formula & symmetry & system & theory & remark & highest zone-center phonon frequency [cm-1] & observed \\
\hline
CdHg$_{5}$S$_{4}$Te$_{2}$ & No. 156 & - & DFT-r2SCAN & without LO-TO splitting & 273 & - \\
cubic calcium metasilicate perovskite & - & +4.5% (110) biaxial strain & DFT (LDA) & without LO-TO splitting & 727 & - \\
intermetallic Pd$_{5}$Ag$_{4}$ & No. 139 & - & PET-OMat-S (machine-learned potential) & without LO-TO splitting & 170 & - \\
Cu2CdGeTe3S & Cm & - & r2SCAN+rVV10 & without LO-TO splitting & 318 & - \\
NiRhF$_{6}$ (nickel rhodium fluoride) & No. 148 & (0001) biaxial strain, ε$_{∥}$ = +2.4%, ε$_{⊥}$ = 0 & PET-OMat-S (machine-learned potential) & without LO-TO splitting & 585 & - \\
HfSnS$_{4}$ (hafnium tin sulfide) & No. 10 & - & r2SCAN+rVV10 & without LO-TO splitting & 334 & - \\
La4Sc & R-3m & at 2 GPa & DFT-r2SCAN & without LO-TO splitting & 153 & - \\
CsKBi$_{2}$O$_{4}$ (cesium potassium bismuth oxide) & No. 5 & - & SevenNet-0 (machine-learned potential) & without LO-TO splitting & 543 & - \\
intermetallic LaTi$_{2}$CoPd & No. 107 & - & DFT-HSE06 & without LO-TO splitting & 275 & - \\
chalcopyrite copper aluminium diselenide & - & +0.75% [110] uniaxial strain & DFT-HSE06 & without LO-TO splitting & 368 & - \\
Mg$_{3}$MoP$_{4}$ (magnesium molybdenum phosphide) & No. 31 & -1% [100] uniaxial strain & PET-OMAD-S (machine-learned potential) & without LO-TO splitting & 425 & - \\
Co$_{6}$CdCu$_{2}$Si$_{3}$ (cobalt cadmium copper silicide) & No. 65 & - & DFT-r2SCAN & without LO-TO splitting & 425 & - \\
MoFeIr2 & Pmmm & - & DFT-PBEsol & not the ground state; without LO-TO splitting & 239 & - \\
ZrSn$_{2}$S$_{6}$ (zirconium tin sulfide) & No. 148 & constrained to the ZrSn$_{2}$Se$_{6}$ lattice & DFT (LDA) & without LO-TO splitting & 287 & - \\
MgAg$_{2}$GeS$_{4}$ & No. 121 & - & DFT-r2SCAN & without LO-TO splitting & 371 & - \\
Li2Ga2S3Se & C2 & +2.25% shear strain between [001] and [010] & DFT-PBEsol & without LO-TO splitting & 379 & - \\
ordered Sr$_{0.625}$Ca$_{0.375}$Te & No. 166 & - & r2SCAN+rVV10 & without LO-TO splitting & 193 & - \\
La$_{2}$RuRhGe$_{2}$ (lanthanum ruthenium rhodium germanide) & No. 115 & - & PET-OMat-S (machine-learned potential) & without LO-TO splitting & 224 & - \\
arsenic(V) oxide & No. 19 & - & DFT-r2SCAN & without LO-TO splitting & 967 & - \\
CsNaOsO$_{4}$ (cesium sodium osmium oxide) & No. 82 & constrained to the RbNaOsO$_{4}$ lattice & optPBE-vdW & without LO-TO splitting & 853 & - \\
TaAgCu2 & Fm-3m & - & DFT-PBEsol & without LO-TO splitting & 211 & - \\
tungsten(VI) oxide & No. 63 & - & DFT-r2SCAN & without LO-TO splitting & 1008 & - \\
B$_{3}$P$_{2}$Sb & No. 44 & at p = 6 GPa & DFT-PBEsol & without LO-TO splitting & 830 & - \\
alpha-V2O5 & Pmmn & - & r2SCAN+D3(BJ) & without LO-TO splitting & 1047 & highest zone-centre phonon = 992 cm⁻¹ (Raman spectroscopy) \\
In$_{4}$P$_{2}$AsSb & No. 156 & at p = 1 GPa & GFN1-xTB (tight binding) & without LO-TO splitting & 345 & - \\
intermetallic Mg$_{2}$CdPd$_{3}$Zn$_{2}$ & No. 71 & - & DFT-HSE06 & without LO-TO splitting & 261 & - \\
gypsum (CaSO$_{4}$·2H$_{2}$O) & - & - & r2SCAN+rVV10 & has imaginary modes; without LO-TO splitting & 3680 & - \\
MnRuAs$_{4}$ (manganese ruthenium arsenide) & No. 10 & - & MACE-MPA-0 (machine-learned potential) & without LO-TO splitting & 236 & - \\
NiAgIn2 & P21/m & - & DFT-PBEsol & without LO-TO splitting & 193 & - \\
Ga$_{6}$AlN$_{7}$ (gallium aluminum nitride) & No. 119 & - & GFN1-xTB (tight binding) & without LO-TO splitting & 532 & - \\
calcium metatantalate & No. 136 & - & DFT-r2SCAN & without LO-TO splitting & 881 & - \\
intermetallic UV$_{2}$ & No. 227 & - & DFT (LDA) & without LO-TO splitting & 356 & - \\